Simulation summary

kesterite Cu2ZnGeS4 (space group I-4, No. 82) by HSE06 → computed minimum direct band gap 2.00 eV, crystallographic density Dx 4.31 g/cc, energy above the convex hull of competing phases -19 meV per atom; vs expt.: band gap = 2.11 eV (10 K, optical transmission); Cu2ZnGeS4 (wurtz-stannite, Pmn21): density = 4.346 g/cm³ (300 K, X-ray)
Li2AgAl (space group F-43m) by r²SCAN → interband ε2 averaged over 800–2500 nm 13
MnInCr2O6 (space group P1, No. 1), 300 K by r²SCAN+U → phonon thermal conductivity along the a axis 11 W/mK, b-axis lattice thermal conductivity 10 W/mK, phonon thermal conductivity parallel to c 12 W/mK
B19 TiPt, [100]–[010] shear strain: +1.12% by r²SCAN → lowest zone-centre optic mode frequency (negative when imaginary) 70.37 cm^-1
MnPd3Ge2 (space group Pmc21), (121) surface by r²SCAN → surface energy per unit area 1.1 J/m2
SrCaGa (space group Pnma) by r²SCAN → dNN(Sr–Ga) 3.42 Å
AgPtO3 (space group Fd-3m, No. 227) by r²SCAN → atomic volume 13 Å³ per atom
YbAgBi (space group P6_3mc, No. 186) by r²SCAN with spin–orbit coupling (remark: The undoped crystal's own electrons and holes change the coefficient by 10 μV/K or more up to 10²¹ per cm³ at 300 K, up to 10²¹ at 600 K and up to 10²¹ at 900 K, and the second set's often at heavier doping and lower temperature too. Those values, of which some even have their sign reversed, hang on the overlap, and on giving electrons and holes the same relaxation time. r2SCAN can close a real gap) → Seebeck coefficient along a at zero doping and T = 300 K -61 uV/K, Seebeck coefficient along a at zero doping and T = 600 K -78 uV/K, Seebeck coefficient along a at zero doping and T = 900 K -81 uV/K, Seebeck coefficient along c at zero doping and T = 300 K -42 uV/K, Seebeck coefficient along c at zero doping and T = 600 K -73 uV/K, Seebeck coefficient along c at zero doping and T = 900 K -92 uV/K
BeHgMgTe3 (space group Imm2, No. 44) by revPBE0 → lowest zone-centre optic mode frequency (negative when imaginary) 30.88 cm^-1
SrGaAsO (space group P6_3mc, No. 186), holes by HSE06 with spin–orbit coupling → Seebeck coefficient at 600 K and a carrier concentration of 1e+18 cm⁻³ 521 uV/K, Seebeck coefficient at 600 K and a carrier concentration of 1e+19 cm⁻³ 328 uV/K, Seebeck coefficient at 600 K and a carrier concentration of 1e+20 cm⁻³ 170 uV/K, Seebeck coefficient at 600 K and a carrier concentration of 1e+21 cm⁻³ 74 uV/K
AgCu2RuF8 (space group P-1, No. 2) by r²SCAN → lattice vibrational free energy at 50 K 45 meV per atom, lattice vibrational free energy at 100 K 42 meV per atom, lattice vibrational free energy at 200 K 26 meV per atom, lattice vibrational free energy at 298 K 1 meV per atom, lattice vibrational free energy at 600 K -115 meV per atom, lattice vibrational free energy at 1000 K -327 meV per atom
ZnCdHg4S2Se4 (space group Cm) by r²SCAN → atomic volume 27 Å³ per atom